LDA gives In2IBr in P-1 (remark: without LO-TO splitting) a highest Γ-point phonon frequency of 204 cm⁻¹.

MACE-MPA-0 (machine-learned potential) gives intermetallic MnFe2Co3 in P4/mmm (-2.4% biaxial strain in the (110) plane) (remark: without LO-TO splitting) a highest Γ-point phonon frequency of 268 cm⁻¹.

r²SCAN+rVV10 gives BaCuAs (barium copper arsenide) in P6_3/mmc (remark: without LO-TO splitting) a highest Γ-point phonon frequency of 180 cm⁻¹.

GGA-PBEsol gives AuH (gold hydride) in P6_3mc (remark: without LO-TO splitting) a highest Γ-point phonon frequency of 728 cm⁻¹.

Experimentally, WS2 (P63/mmc) has a highest zone-centre phonon of 438 cm⁻¹ (at 300 K, by infrared reflectance, on a pressed pellet). MACE-MPA-0+D3(BJ) (machine-learned potential) predicts that 2H-WS2 in P63/mmc (remark: without LO-TO splitting) has a highest Γ-point phonon frequency of 440 cm⁻¹.

r²SCAN+D3(BJ) gives C12H4Br4O2 in P2_1/c (remark: without LO-TO splitting) a highest Γ-point phonon frequency of 3223 cm⁻¹.

GGA-PBEsol gives HfTiNb8 in Cmmm (remark: without LO-TO splitting) a highest Γ-point phonon frequency of 220 cm⁻¹.

PET-OMat-S (machine-learned potential) predicts that Hg2PbSSe2 in P3m1 (remark: without LO-TO splitting) has a highest Γ-point phonon frequency of 172 cm⁻¹.

HSE gives intermetallic La2Pt4GaAl3 in P-4m2 (remark: without LO-TO splitting) a highest Γ-point phonon frequency of 322 cm⁻¹.

r²SCANh predicts that NaBiNb4O4F16 in C2 (remark: without LO-TO splitting) has a highest Γ-point phonon frequency of 1009 cm⁻¹.

r²SCAN+rVV10 gives S2Se2SnZr in Pm (remark: without LO-TO splitting) a highest Γ-point phonon frequency of 324 cm⁻¹.

HSE gives MnRh2Sb (manganese rhodium antimonide) in I4/mmm (remark: without LO-TO splitting) a highest Γ-point phonon frequency of 221 cm⁻¹.